Calculated properties

formula; symmetry; case; method; remark; result; experimental value
sodium cobalt oxide; Pna21; transition: Néel; r2SCAN+U linear response; -; "T_N^MFA (linear response) 731 K; linear-response Curie–Weiss temperature ΘCW -704 K; energy width of the spin-wave dispersion from a linear-response (LR) calculation 104 meV; magnon velocity vm calculated by the linear-response method 30.8 km s⁻¹"; -
rubidium barium hydride RbBaH3; P4/nmm; -; r²SCAN; -; theoretical Eg 3.00 eV; -
B2 ZrPd; Pm-3m; no spin; r²SCAN; -; V/N 18.6 Å^3/atom; -
thallium hafnium fluoride Tl2HfF6; R3m; -; HSE06; -; theoretical Eg 5.63 eV; -
LiAgCl2; P63mc; -; r2SCAN+rVV10; -; "mass per unit volume 4.11 g cm⁻³; cohesive energy 3.22 eV per atom"; -
Mn4AsCl5; P-1; -; r2SCAN+U+rVV10; -; mass per unit volume 3.53 g cm⁻³; -
PbSiAs2; R3m; +1.5% biaxial strain in the (0001) plane, other dimensions held; PBE+D3(BJ); -; lowest optical phonon frequency at Γ (imaginary shown as negative) 42.97 cm^-1; -
RuRh intermetallic; P4/mmm; -; r²SCAN; -; "average nearest-neighbor distance 2.670 angstrom; mean interatomic distance between rhodium and its 12 nearest neighbouring atoms 2.683 angstrom; mean interatomic distance between ruthenium and its 12 nearest neighbouring atoms 2.683 angstrom"; -
half-Heusler TiPdGe; -; -; LDA; -; V/N 16.5 Å^3/atom; TiPdGe (P-62m): volume = 15.52 Å³/atom (293 K, diffraction)
hcp magnesium; -; +1.5% biaxial strain in the (10-10) plane; EAM (force field); -; lowest optical phonon frequency at Γ (imaginary shown as negative) 107.2 cm^-1; -
PtBe intermetallic; Pm-3m; -; r2SCAN+rVV10; -; "max. eigenvalue of the ωp tensor 6.87 eV; difference between the maximum and minimum plasma frequencies 0.00 eV"; -
lanthanum yttrium selenide La3YSe6; R-3c; -; r2SCAN+rVV10; -; formation energy per atom -2.27 eV per atom; -
ErCrTeO6; P-31c; -; r2SCAN+U; 4f moments left out; "largest atomic magnetic moment 2.42 μB; magnetization 0.00 T; FM stabilisation energy against the most favourable competing order -6 meV per magnetic atom"; -
K2PtBi2 intermetallic; Cmcm; -; r2SCAN+rVV10; -; E_hull (compound itself excluded from the hull) -3 meV per atom; -
zinc metasilicate; R32; -; GW (G0W0@PBE); -; theoretical Eg 5.13 eV; -
scandium indium oxide Sc3InO; Pm-3m; -; r²SCAN; -; "phonon-limited resistivity at 300 K along the most conductive direction (r2SCAN) 33.18 uOhm cm; r2SCAN electrical resistivity anisotropy ratio (max/min) 1; ρph(77 K) from Ziman's resistivity formula 3.17 uOhm cm; r2SCAN phonon-limited TCR at 300 K 0.40 % per K; r2SCAN Drude scattering time τ at 300 K 12.4 fs; unscreened plasma frequency ωp from the r²SCAN functional 3.44 eV"; -
lutetium hafnium niobium oxide LuHfNbO6; P-1; -; r2SCAN+rVV10; -; magnetization M 0.00 μB per atom; -
lithium manganese chromium oxide Li2Mn3CrO8; C2/m; -; r²SCAN; -; V/N 9.9 Å^3/atom; -
Ti3Re3Si2B; P-6; -; r²SCAN; -; formation energy per atom -0.70 eV per atom; -
3R-tantalum disulfide; -; -; rev-vdW-DF2; -; magnetization M 0.00 μB per atom; -
lithium calcium nitride Li4CaN2; I41/amd; -; HSE06; -; theoretical Eg 2.25 eV; -
fcc Ir; Fm-3m; +1.2% uniaxial strain along [001]; PBE; -; V/N 14.6 Å^3/atom; unstrained Ir (Fm-3m): volume = 14.15 Å³/atom (diffraction)
lithium copper oxide LiCuO2; C2/m; -; r²SCAN; -; "mass per unit volume 4.58 g cm⁻³; E_hull (compound itself excluded from the hull) 26 meV per atom; cohesive energy 4.04 eV per atom"; -
C-doped GaAs–5% GaP (doping level 10^16 cm⁻³) annealed at 500 °C after growth at 700 °C in 10^−2 bar of hydrogen at anion share 0.89; -; -; r2SCAN; -; "decimal logarithm of the hole number density per cubic centimetre 15.99; EA − EV 0.0211 eV; log10(compensating charge concentration [cm^-3]) 14.29; thermodynamic supersaturation 1.16 eV"; -
lithium zinc phosphide; F-43m; -; GW (G0W0@PBEsol); -; theoretical Eg 1.78 eV; band gap = 2.04 eV (half-Heusler)
manganese beryllium silicide MnBeSi; Imm2; -; r²SCAN; -; "mass per unit volume 4.95 g cm⁻³; cohesive energy 4.04 eV per atom; DOS at EF 0.42 per eV per atom"; -
TiWAlC; P63mc; -; PBE; -; DOS within ~0.2 eV of EF 0.420 states/eV per atom; -
tetragonal lead titanate; P4mm; at 15 GPa; PBE; -; V/N 11.7 Å^3/atom; PbTiO3 (P4mm) at ambient pressure: volume = 12.63 Å³/atom (diffraction)
vacancy-ordered double perovskite Rb2HfBr6; -; -; HSE06; -; theoretical minimum direct band gap 4.27 eV; -
titanium cobalt hydride TiCoH5; P4/mmm; -; r²SCAN; -; "mass per unit volume 4.65 g cm⁻³; E_hull (compound itself excluded from the hull) 193 meV per atom; cohesive energy 3.05 eV per atom; DOS at EF 0.24 per eV per atom"; -
Li2FeNiO4; I-4m2; neutral Li vacancy (site 1 of 2), 32-atom cell; r²SCAN; doubtful; "DOS within ~0.4 eV of EF 0.345 states/eV per atom; spin polarization around the Fermi energy -5.45 %; total spin moment per cell 17.21 μB"; -
PbCdOCl2; P21/m; -; HSE06; -; theoretical Eg 3.94 eV; -